{"compound": "pabstite (BaSnSi3O9)", "method": "r2SCAN", "maximum thickness-shear-mode (TSM) coupling coefficient k² [%]": 0.8, "maximum e_31,f of a clamped film [C/m2]": 0.23, "maximum piezoelectric energy-harvesting figure of merit (FOM) [GPa]": 0.8}
{"compound": "InAl3N4", "space_group": "Cm", "method": "r2SCAN", "remark": "signs depend on the cell's orientation", "piezoelectric modulus d31 [pC/N]": 3.0, "piezoelectric modulus d32 [pC/N]": -2.0, "piezoelectric modulus d33 [pC/N]": -0.7, "piezoelectric modulus d35 [pC/N]": -0.5}
{"compound": "Rh3Cu", "space_group": "C2/m, no. 12", "method": "r2SCAN", "bulk modulus [GPa]": 247}
{"compound": "KAu8Ga14", "space_group": "I4/mmm, no. 139", "system": "(001) surface plane", "method": "r2SCAN+rVV10", "work function φ [eV]": 2.06}
{"compound": "orthorhombic LaYO3", "method": "r2SCAN", "calculated min. direct gap [eV]": 5.01}
{"compound": "FeAsO4", "space_group": "Pmn21, no. 31", "lab value": "FeAsO4 (P21/c): ordered moment = 4.01 μB (for Fe, 4.2 K, time-of-flight neutron powder diffraction)", "method": "HSE06", "remark": "not the ground state", "calculated max. energy gap near E_F [eV]": 3.033, "calculated energy gap between occupied and unoccupied states [eV]": 3.033, "highest spin magnetic moment among all atomic sites [μB]": 4.260}
{"compound": "Mg2Si", "space_group": "Fm-3m", "system": "+3% biaxial strain in the (110) plane, other dimensions held", "lab value": "unstrained Mg2Si (Fm-3m): highest zone-centre phonon = 267 cm⁻¹ (at 300 K)", "method": "r2SCAN", "remark": "without LO-TO splitting", "top zone-centre optical mode [cm-1]": 270}
{"compound": "KGeAs", "space_group": "R3m, no. 160", "method": "SG4", "lowest optical phonon frequency at Γ (imaginary shown as negative) [cm-1]": 91.13}
{"compound": "AsP", "space_group": "C2/m, no. 12", "system": "missing As atom, growth conditions giving the lowest defect formation energy", "method": "r2SCAN+rVV10 with HSE06 band edges", "E_form (E_F at midgap) [eV]": 1.25}
{"compound": "Mg6PdAu2", "space_group": "P-3m1, no. 164", "method": "r2SCAN", "volume-normalised absorption cross-section of a small spherical particle in water over 400–700 nm [μm²/μm³]": 14, "volume-normalised absorption cross-section of a small spherical particle in water over 700–1350 nm [μm²/μm³]": 3.8}
{"compound": "Ca3BrCl5", "space_group": "Amm2, no. 38", "method": "PBEsol", "enthalpy of formation [eV/atom]": -2.37}
{"compound": "Sr2MnWO6", "space_group": "P21/c, no. 14", "system": "T/K = 600", "method": "r2SCAN+U", "lattice thermal conductivity along the a axis within a single 100 nm grain [W/(m·K)]": 1.5, "κ_L along b in a single 100 nm grain [W/(m·K)]": 1.4, "κ_L along c in a single 100 nm grain [W/(m·K)]": 1.6}